{"formula": "CuAu-ordered In0.5Ga0.5Sb", "case": "keeping the InAlSb2 lattice", "xc": "LAK", "calculated bandgap energy [eV]": 0.00, "experiment": "unstrained In0.5Ga0.5Sb (alloy, F-43m): band gap 0.43 eV"}
{"formula": "B4 magnesium selenide", "xc": "HSE06@PBE", "calculated bandgap energy [eV]": 3.56, "experiment": "MgSe (zincblende, F-43m): band gap 4.0 eV"}
{"formula": "1T-tantalum carbosulfide", "xc": "r2SCAN+rVV10", "calculated bandgap energy [eV]": 0.00}
{"formula": "cubic Mg2Cd", "sg": "Fm-3m, No. 225", "case": "keeping the Mg2Sn lattice", "xc": "r²SCAN", "calculated bandgap energy [eV]": 0.00}
{"formula": "BiSbTe3", "sg": "R3m", "xc": "HSE06", "calculated bandgap energy [eV]": 0.64}
{"formula": "hexagonal ScGaO3", "sg": "P6_3/mmc, No. 194", "xc": "optB88-vdW", "calculated bandgap energy [eV]": 2.81}
{"formula": "cubic gallium antimonide", "case": "(110) plane strained biaxially by -0.75%", "xc": "LAK", "calculated bandgap energy [eV]": 0.25, "experiment": "unstrained GaSb (sphalerite, F-43m): band gap 0.7 eV"}
{"formula": "GeAs2Te2", "sg": "C2/m", "xc": "r2SCAN+rVV10", "calculated bandgap energy [eV]": 0.00}
{"formula": "RbGaS2", "sg": "C2/c", "xc": "HSE06", "calculated bandgap energy [eV]": 4.21}
{"formula": "tetragonal NaCd2InTe4", "sg": "I-4, No. 82", "xc": "HSE06", "calculated bandgap energy [eV]": 1.60}
{"formula": "cubic MgMnNi6", "sg": "Fm-3m, No. 225", "xc": "r²SCAN", "calculated bandgap energy [eV]": 0.00}
{"formula": "trigonal In3PAs2", "sg": "P3m1, No. 156", "case": "(0001) plane strained biaxially by +1.5%", "xc": "RPBE", "remark": "doubtful: the gap is so narrow that the bands may be crossed or inverted", "calculated bandgap energy [eV]": 0.02, "experiment": "unstrained In3PAs2 (alloy, F-43m): band gap 0.7 eV (0 K, transmission edge and photoluminescence)"}
{"formula": "MoSeS", "sg": "P-6m2", "xc": "HSE06+D3", "calculated bandgap energy [eV]": 0.99, "experiment": "MoSeS (P3m1): band gap 1.96 eV (film, 1 layer, 13 K, scanning tunnelling spectroscopy)"}
{"formula": "Cs2InGaBr6", "sg": "Fm-3m", "xc": "HSE06", "calculated bandgap energy [eV]": 0.60}
{"formula": "cubic BaPt", "sg": "Pm-3m, No. 221", "xc": "r²SCAN", "calculated bandgap energy [eV]": 0.00}
{"formula": "CuScSe2", "sg": "P3m1", "xc": "HSE06", "calculated bandgap energy [eV]": 1.56}
{"formula": "trigonal ScZr3In2N2", "sg": "P3m1, No. 156", "xc": "r²SCAN", "calculated bandgap energy [eV]": 0.00}
{"formula": "orthorhombic ordered Hf0.5Zr0.5S2", "sg": "Pmmn, No. 59", "xc": "PBE", "calculated bandgap energy [eV]": 0.83}
{"formula": "rhombohedral K2Sn2O3", "sg": "R-3m", "xc": "HSE06", "calculated bandgap energy [eV]": 1.73}
{"formula": "trigonal MgBe2N2", "sg": "P-3m1, No. 164", "xc": "DD-r2SCANH", "calculated bandgap energy [eV]": 6.41}
{"formula": "antiperovskite K3BrO", "xc": "HSE06@PBE", "calculated bandgap energy [eV]": 2.44}
{"formula": "wurtzite indium phosphide", "sg": "P6_3mc, No. 186", "xc": "PBE", "calculated bandgap energy [eV]": 0.74, "experiment": "InP (P63mc): band gap 1.42 eV (nanostructure, 300 K, photoluminescence)"}
{"formula": "Ni6ZnSn", "sg": "Fm-3m", "xc": "r²SCAN", "calculated bandgap energy [eV]": 0.00}
{"formula": "trigonal NaSrBiF6", "sg": "P3, No. 143", "xc": "HSE06", "calculated bandgap energy [eV]": 6.46}